DFT results

Fe(110) [Im-3m]/KNdTe2(0001) [R-3m] Schottky contact
functional: r²SCAN+rVV10 with HSE06 band edges
remark: this method failed a lab check: a barrier's change between two metals on one substrate; 4f levels left out
electron Schottky barrier: 1.77 eV
hole Schottky barrier: -0.181 eV

trigonal PbB2O3F2 in No. 157
functional: r²SCAN
single-crystal elastic constant C11: 239 GPa
single-crystal elastic constant C12: 57.3 GPa
single-crystal elastic constant C13: 20.8 GPa
single-crystal elastic constant C33: 86.7 GPa
single-crystal elastic constant C44: 38.6 GPa
single-crystal elastic constant C15: 7.2 GPa

monoclinic CdPSe2S in No. 12, nanosheet, thickness 1 layer
functional: TM
reciprocal of the direction-averaged inverse hole effective mass: 0.575 m_e

monoclinic NaPbBiS3 in No. 11
functional: HSE06
calculated energy band gap: 1.66 eV

Ta2Rh3Ir3 in Pmmm
functional: r²SCAN
tantalum 5d density of states at the Fermi energy per eV per tantalum atom: 0.14
rhodium 4d density of states at the Fermi energy per eV per rhodium atom: 0.37
iridium 5d density of states at the Fermi energy per eV per iridium atom: 0.38

cubic TiVWAl in No. 216
functional: r²SCAN
on-site magnetic moment m_Ti: -0.65 Bohr magnetons
on-site magnetic moment m_V: 1.24 Bohr magnetons
on-site magnetic moment m_W: -0.32 Bohr magnetons

orthorhombic SeO2 in No. 66
functional: r²SCAN+rVV10
mean atomic volume: 17.3 Å^3/atom
observed: SeO2 (P42/mbc): volume = 14.58 Å³/atom (139 K, diffraction)

hexagonal LuScO3 in No. 194
functional: r²SCAN
dE_g/dP: 1.6 meV/GPa
calculated band gap volume deformation potential: -0.27 eV
calculated volume deformation potential of the minimum direct band gap: -0.40 eV
bulk modulus: 170 GPa

tetragonal SrLa2Zn in No. 123
functional: r²SCAN
interband ε_2 at 0.5 eV: 52
interband ε_2 at 0.75 eV: 40
interband ε_2 at 1 eV: 37
interband ε_2 at 1.25 eV: 28
interband ε_2 at 1.5 eV: 23
interband ε_2 at 2 eV: 12

rhombohedral Ba6SnNb4O18 in No. 166
functional: r²SCAN
bulk elastic modulus: 127 GPa

hexagonal ordered W0.875Mo0.125Se2 in No. 187, F atom occupying a Se lattice site, Wyckoff 6n, x = 0.5, y = 0.5, z = 0.37
functional: HSE06
charge-state transition level (0/+) referenced to the VBM: 0.51 eV
donor ionization energy (0/+): 0.97 eV

hexagonal Zr4AsN2S in No. 187
functional: r²SCAN
remark: metallic, and in good metals electrons carry most of the heat
electronic thermal conductivity LσT at 300 K (Wiedemann–Franz): 19 W/(m K)
bulk/shear modulus ratio: 1.76
longitudinal acoustic velocity: 6.82 km/s
speed of sound (transverse waves): 3.88 km/s
average sound velocity: 4.31 km/s
Debye temperature T_D: 516 K
lower limit of lattice thermal conductivity: 1.3 W/(m K)

triclinic FeTa2F12 in No. 2
functional: HSE06
largest sphere-integrated Fe moment magnitude: 3.47 Bohr magnetons

tetragonal Sc3NbPd12 in No. 123
functional: r²SCAN
abs. cross section per particle volume (small sphere in water, 400–700 nm): 8.1 μm²/μm³
abs. cross section per particle volume (small sphere in water, 700–1350 nm): 2.4 μm²/μm³

monoclinic Ba2Ru3O8 in No. 12
functional: r²SCAN
single-crystal elastic constant C11: 143 GPa
single-crystal elastic constant C12: 69.4 GPa
single-crystal elastic constant C13: 93.2 GPa
single-crystal elastic constant C22: 197 GPa
single-crystal elastic constant C23: 122 GPa
single-crystal elastic constant C33: 194 GPa

monoclinic Hf2Zr2GaSi in No. 5
functional: r²SCAN+SOC
mean atomic volume: 19.5 Å^3/atom

Tl4V2O7 in P-3m1, holes
functional: HSE06 with spin–orbit coupling
thermoelectric power (TEP) at 600 K with doping of 1e+18 per cubic centimetre: 535 uV/K
thermoelectric power (TEP) at 600 K with doping of 1e+19 per cubic centimetre: 339 uV/K
thermoelectric power (TEP) at 600 K with doping of 1e+20 per cubic centimetre: 161 uV/K
thermoelectric power (TEP) at 600 K with doping of 1e+21 per cubic centimetre: 62 uV/K

tetragonal LaMnC in No. 129
functional: r²SCAN+rVV10
plasma frequency along the a axis: 3.51 eV
b-axis plasma frequency: 3.51 eV
c-axis plasma energy ħω_p: 2.42 eV
plasma frequency maximized over polarization directions: 3.51 eV
squared plasma energy (ħω_p)² of the majority spin channel less that of the minority channel: -2.3 eV²

tetragonal ZrO2
functional: r²SCAN
shortest Zr–O distance: 2.07 angstrom

tetragonal SrNbNO2 in No. 99, +3% shear, axes [100] and [001]
functional: GGA-PBEsol
static dielectric constant: 33.5

orthorhombic TlSrVO4 in No. 19
functional: r²SCAN with spin–orbit coupling
spin splitting of the valence band: 2 meV
spin splitting of the conduction band: 30 meV
spin-splitting coefficient α for conduction electrons: 0.23 eV Å

hexagonal KNiBr3 in No. 194
functional: r²SCAN+U+rVV10 shifted to the HSE06 gap
direct absorption edge (α = 1 μm⁻¹): 3.69 eV
calculated onset–gap separation (E_onset − E_gap): 0.13 eV
direct absorption edge (α = 10 μm⁻¹): 3.87 eV
direct-transition absorption coefficient α(589 nm): 0.00 per μm
ideal solar cell efficiency for a 0.5 μm thick absorber with direct absorption only: 0.6 %

Mg2Cu3Au4 in C2/m
functional: r²SCAN
closest Cu–Cu contact distance: 2.53 angstrom
shortest Cu–Au distance: 2.66 angstrom
shortest Mg–Au distance: 2.74 angstrom

tetragonal NpFe2Si2 in No. 139
functional: GGA-PBEsol
cell parameter a: 3.907 angstrom
lattice parameter c: 9.282 angstrom
observed: a = 3.87 Å (ThCr2Si2 type)

MnRhPt6 in Fm-3m
functional: r²SCAN
Mn-projected spin moment magnitude from a calculation with spin-orbit coupling: 4.15 Bohr magnetons

monoclinic Ca2PtSnO6 in No. 14
functional: r²SCAN shifted to the HSE06 gap
refractive index at 589 nm in a direction 47° from the a axis: 2.32
refractive index at 589 nm at 12° to the c axis: 2.32
real part of the refractive index for E ∥ b at 589 nm: 2.34

monoclinic CuGaMoO5 in No. 12
functional: r²SCAN
calculated E_g^dir: 0.89 eV

monoclinic Eu(NH3)2Cl2 in No. 12
functional: r²SCAN+rVV10
energy above hull (E_hull): 0.0 meV atom⁻¹
atomisation energy per atom: 3.64 eV per atom
density: 2.59 g/cm3

monoclinic C13H14Cl2N2Zn in No. 11
functional: r²SCAN+rVV10
electron effective mass: 1.90 m_e

orthorhombic La2Ni2Rh in No. 71
functional: r²SCAN
optical dielectric constant (real part, 633 nm): 5.1
ε_2 at 633 nm: 25

SrCuSF in P4/nmm, V on Cu's site
functional: r²SCAN with HSE06 band edges
remark: further charges may be stable
zero-phonon line (ZPL) for hole capture at q = 0: 1.80 eV
d_FC (hole capture, initial charge state 0): 0.46 eV
mean phonon energy of the q → q + 1 hole-capture transition with q = 0: 25 meV
lower limit of the Huang-Rhys parameter for hole capture at q = 0: 18.3
crossing-point barrier for nonradiative multiphonon hole capture by the center in charge state 0: 0.99 eV
emission peak energy for radiative hole capture in charge state 0: 1.35 eV

orthorhombic Cd2ZnS3 in No. 44, S vacancy, Wyckoff site 2b, x = 0, y = 0.5, z = 0.72, growth conditions minimizing the defect formation energy
functional: r²SCAN with HSE06 band edges
remark: further charges may be stable
E_form at the VBM (q = +2): -1.17 eV
E_form at the VBM (q = +1): 0.63 eV
E_form at the VBM (q = 0): 1.70 eV